Crystal; Symmetry; Case; observed; Method; Remark; Result
NiCr3(SO4)6; R3; -; -; r2SCAN+U; -; "rms displacement at 298 K (Ni, c) 0.085 Å; rms displacement at 298 K (Ni, perpendicular to c) 0.082 Å; rms displacement at 298 K (Cr, c) 0.071 Å; rms displacement at 298 K (Cr, perpendicular to c) 0.072 Å; rms displacement at 298 K (S, c) 0.079 Å; rms displacement at 298 K (S, perpendicular to c) 0.073 Å"
Sr2PdH4; I4/mmm; on the lattice of Ca2PdH4; -; r2SCAN meta-GGA; -; bulk modulus 83 GPa
guanajuatite (dibismuth triselenide); -; Bi_i defect; -; DD-RSH-CAM; -; "transition level above valence band (+3/+1) 1.00 eV; transition level below conduction band (+3/+1) 0.46 eV"
Al2In2PAs3; C2/m; +3.6% biaxial strain in the (001) plane, other dimensions held; -; DFT-LDA; -; density of states within about 0.2 eV of the Fermi level 0.454 states/eV per atom
RbK2GdV2O8; P-3m1; -; volume = 17.03 Å³/atom (diffraction); r2SCAN meta-GGA; -; volume 16.9 Å³/atom
Fe3Co; P21/m; -; -; r2SCAN meta-GGA; -; "resistivity times mean free path along worst axis 12.9 ×10⁻¹⁶ Ω m²; spin polarisation of current 75 %"
CsMgPO4·6H2O; F-43m; -; -; r2SCAN meta-GGA; has imaginary modes; "most imaginary phonon frequency -67 cm-1; highest phonon frequency 3396 cm-1"
chalcopyrite-ordered Ga2SbAs; -; electrons in the conduction band; -; HSE06 + spin-orbit coupling; -; "Seebeck coefficient at 300 K (doping 1e+18 per cm³) -145 μV/K; Seebeck coefficient at 300 K (doping 1e+19 per cm³) -114 μV/K; Seebeck coefficient at 300 K (doping 1e+20 per cm³) -81 μV/K"